Crystal; Symmetry; Case; Functional; Remark; Result; measured
InSbCl6; P3; -; r2SCAN+rVV10; -; "m*_DOS (electrons) 0.82 m₀; CB effective density of states at 300 K 1.9e+19 cm^-3; E_CB2 − E_CB1 0.39 eV; m_h* 2.0 m₀; hole density-of-states effective mass 2.1 m₀; valence-band effective DOS at 300 K 7.8e+19 cm^-3"; -
ordered CaGe0.5Si0.5N2; I-4; -; r2SCAN meta-GGA; -; "m_e* in the ab plane 0.40 m₀; electron effective mass along the c axis 0.37 m₀"; -
Y5Rh; C2/m; -; r2SCAN meta-GGA; -; net magnetic moment μ 0.00 Bohr magnetons per atom; -
spinel ZnGa2O4; Fd-3m; Sc substituting for Ga, 1 in 8; DFT-LDA; doubtful: it includes the strain energy of another functional's geometry; energy of substitution -3.56 eV; -
Na5MnO4; Pmn21; (110) surface, ending in Na over Na and O, from the bulk band edges; r2SCAN+U; -; surface ionisation energy 1.89 eV; -
β-SnS; Cmcm; -; r2SCAN+rVV10; -; calculated direct band gap with SOC 0.87 eV; SnS (orthorhombic puckered-layer (Pmcn), Pnma): smallest direct gap 1.28 eV (300 K, polarized reflection/transmission)
CrZnMg2N4; I-42m; n-type conduction; r2SCAN+SOC; The undoped crystal's own electrons and holes change the coefficient by 10 μV/K or more up to 10¹⁸ per cm³ at 900 K, and the second set's often at heavier doping and lower temperature too. Those values hang on the gap, and on giving electrons and holes the same relaxation time. r2SCAN usually makes a gap too narrow. HSE06 gives these bands a gap of 1.91 eV; "(S²σ/τ)_max at T = 300 K 6.0 ×10¹⁰ W/(m K² s); (S²σ/τ)_max at T = 600 K 18 ×10¹⁰ W/(m K² s); (S²σ/τ)_max at T = 900 K 30 ×10¹⁰ W/(m K² s)"; -
GaRu4Y5; P4/mmm; -; r2SCAN meta-GGA; -; "unscreened Drude plasma frequency ħω_p 5.69 eV; minimum unscreened plasma energy over polarizations 4.66 eV; lowest-energy plasmon 11.82 eV; quasi-static Q_LSPR (−ε_1/ε_2) at 633 nm 0.13; solar absorptivity of the opaque material 43 %; daylight transmittance of a 10 nm film 36 %"; -
Hf2RuGa2; P4/mbm; -; r2SCAN meta-GGA; -; mean atomic volume 17.0 Å^3/atom; -
CaHf3N4; P63/mmc; -; r2SCAN meta-GGA; -; "ħω_p 4.63 eV; rms band velocity at the Fermi level 7.00 ×10⁵ m/s; ρ_0 × λ 16.8 ×10⁻¹⁶ Ω m²; ω_p,min 3.79 eV; ω_p,max 4.99 eV; figure of merit ρλ along the optimal transport axis 14.4 ×10⁻¹⁶ Ω m²"; -
alpha-quartz SiO2; -; complex of Cu in an interstitial position and a Hf atom occupying a Si lattice site; HSE06 hybrid DFT; -; "E_b (Fermi level at the valence band maximum, isolated defects minus complex) 0.36 eV; E_b (Fermi level in the middle of the gap, isolated defects minus complex) 0.31 eV; E_b (neutral defects, isolated defects minus complex) 0.72 eV"; -
C5H11N13O7; P-1; -; r2SCAN+rVV10; -; "⟨V_Bader⟩(C) 5.3 Å^3; ⟨V_Bader⟩(H) 2.3 Å^3; ⟨V_Bader⟩(O) 15.4 Å^3; ⟨V_Bader⟩(N) 12.0 Å^3"; -
GaIrRhY2; Imm2; -; r2SCAN meta-GGA; -; mean atomic volume 20.0 Å^3/atom; -
LaAlO3; R-3c; on the lattice of LaCrO3; r2SCAN meta-GGA; -; calculated E_g 4.51 eV; unstrained LaAlO3 (R-3c): band gap 5.6 eV (single crystal, optical measurement)
MgNb4O10; P1; -; r2SCAN meta-GGA; -; net magnetic moment μ 0.00 Bohr magnetons per atom; -
Mg2CoGa; P63/mmc; -; r2SCAN meta-GGA; -; average cobalt spin moment with its induced spin polarisation included 0.97 Bohr magnetons; -